DFT results

crystal, symmetry, case, functional, remark, result, experiment
pyrite-type rhodium diselenide, -, -, DFT-PBEsol, -, formation enthalpy -0.46 eV per atom, -
TiNbAl6, "C2/m, #12", ε_biax = -3.6% in the (100) plane, RPBE, -, density of states within about 0.2 eV of the Fermi energy 0.279 states/eV per atom, -
NiAs-type iron mononitride, "P6_3/mmc, #194", -, DFT-r2SCAN, -, calculated density 6.69 g/cm3; energy relative to the most stable decomposition products 172 meV/atom; E_coh 4.70 eV per atom; Fermi-level density of states 0.26 per eV per atom, -
B2 nickel monoaluminide, -, pressurized to 2.5 GPa, PET-OMAD-S (machine-learned potential), without LO-TO splitting, maximum zone-center phonon frequency (no LO-TO splitting) 307 cm^-1, -
Sr3CaV4O12, I4/mmm, "double counting: following, kelvin: 600", PBEsol+DMFT at 600 K, -, "DMFT magnetic-ion character of the band-edge states (lesser of the two edge values, 0 if there is no gap or a broad band defines it) 0.0 %", -
zinc-blende GaAs, F-43m, -1.2% uniaxial strain along [110], DFT-PBEsol, -, longitudinal sound velocity v_l (polycrystalline) 4.935 km s⁻¹; S-wave velocity of the polycrystalline material 2.849 km s⁻¹; elastic Debye temperature θ_D 333.3 K, "unstrained GaAs (F-43m): longitudinal speed of sound 5.15 km/s (acoustic velocity for backward Brillouin scattering), transverse speed of sound 3.35 km/s (300 K); unstrained GaAs (zincblende, F-43m): Debye temperature 344 K (300 K)"
CsPb2I2Cl3, C2/c, -, DFT-PBE, -, calculated density 5.09 g/cm3; energy relative to the most stable decomposition products 33 meV/atom; E_coh 2.90 eV per atom, -
Li2CrMn2As3, "R-3m, #166", -, DFT-r2SCAN, -, calculated density 4.76 g/cm3; E_coh 3.23 eV per atom, -
Ni3Si (trinickel silicide), "Pm-3m, #221", -, DFT-PBEsol, -, calculated density 8.174 g/cm3; mean nearest-neighbour (NN) spacing 2.448 Å; unit cell dimension a 3.462 Å; ⟨d⟩ from the Si site to its 12 NNs 2.448 Å, "density 7.905 g/cm³ (Cu3Au type), a = 3.504 Å"
Mn2SiTe4, "P-4m2, #115", -, r²SCAN+rVV10, -, formation enthalpy -0.30 eV per atom, -
Fe3O4F, "Cc, #9", -, r²SCAN+U, -, formation enthalpy -1.82 eV per atom, -
Y3MgH8, "Pm-3m, #221", -, DFT-r2SCAN, -, largest local moment 0.05 μ_B; μ_0M 0.07 T; absolute spin polarisation at the Fermi level 14 %, -
LuCuTe2, "R3m, #160", -, DFT-HSE06, -, computed band-gap energy 0.99 eV, -
Ag2CuIn, "I-4m2, #119", -, PBE+D3, doubtful, average band velocity magnitude at E_F 12.66 10⁵ m/s, -
D022 titanium trialuminide, -, uniaxial strain ∥ [001]: -0.8%, DFT (LDA), -, average volume per atom 14.9 Å3/atom, -
TiNbCP, P4/mmm, -, AM05, -, average volume per atom 12.9 Å3/atom, -
CsCdAs, "P-6m2, #187", -, HSEsol, -, magnetic moment 0.00 μB per atom, -
CsI (cesium iodide), "Cmcm, #63", temperature: 300, "PET-OMAD, anharmonic (SCPH) (on a structure that the potential relaxed and DFT didn't)", -, "MLIP-based SCPH lowest static phonon frequency of the superlattice at 300 K 7 cm^-1; SCPH static frequency of the lowest cell-doubling phonon at 300 K with an MLIP 8 cm^-1; anharmonicity metric σ_A (MLFF-based SCPH, T = 300 K) 0.47; SCPH phonon free energy at 300 K using a machine learning interatomic potential -119.8 meV/atom; dynamical stabilization temperature (SCPH, machine-learned potential) 0.0 K", -
NaNbO3 (sodium niobate), "Pnma, #62", -, DFT-PBE, -, formation enthalpy -2.35 eV per atom, "NaNbO3 (orthorhombic, Pbcm): formation enthalpy -1287 kJ/mol (298 K)"
Ag2BiF7, "C2/c, #15", -, r²SCAN+rVV10, -, calculated density 5.74 g/cm3; E_coh 3.28 eV per atom, -
PbCdF4, "P4/mmm, #123", -, DFT-PBE, -, static dielectric constant 16.1, -
CuS, P63/mmc, -, DFT (LDA), -, average volume per atom 13.9 Å3/atom, "CuS (Cmcm): volume 16.71 Å³/atom (8 K, diffraction)"
TiNiSi, F-43m, -, DFT-PBEsol, -, electron band mass 0.85 m₀, -
PbO (lead(II) oxide), "Pnma, #62", -, DFT-HSE06, -, computed band-gap energy 2.55 eV, "PbO (α, P4/nmm): band gap 1.96 eV (direct)"
hcp Sc, P63/mmc, -, DFT-PBE, -, average volume per atom 24.6 Å3/atom, volume 24.81 Å³/atom (diffraction)
YPtAl, "Pnma, #62", -, "r²SCAN, for the best-conducting or the mean polarisation", -, E_pl of the lowest plasmon mode (best-conducting or average polarization) 15.09 eV, -
Ba4MgCd3, Im-3m, -, DFT-r2SCAN, -, calculated density 4.87 g/cm3; energy relative to the most stable decomposition products 16 meV/atom; E_coh 1.90 eV per atom; Fermi-level density of states 0.75 per eV per atom, -
tetragonal cesium perrhenate, "I4_1/amd, #141", -, DFT-r2SCAN, -, formation enthalpy -2.05 eV per atom, CsReO4 (Pnma): formation enthalpy -1076 kJ/mol (298 K)
CuAlBr2Cl2, C2, -, r²SCAN+D4, -, formation enthalpy -1.19 eV per atom, -
AlBPSb, P3m1, +0.8% uniaxial strain along [0001], DFT-PBEsol, -, B_0 88 GPa, -
ordered GeI1.5Br0.5, "R-3m, #166", -, r²SCAN+rVV10, -, average volume per atom 34.4 Å3/atom, -
Cs2Nb3Sn5Br, "P-3m1, #164", -, DFT-r2SCAN, the magnetic order is undecided, magnetic moment 0.04 μB per atom, -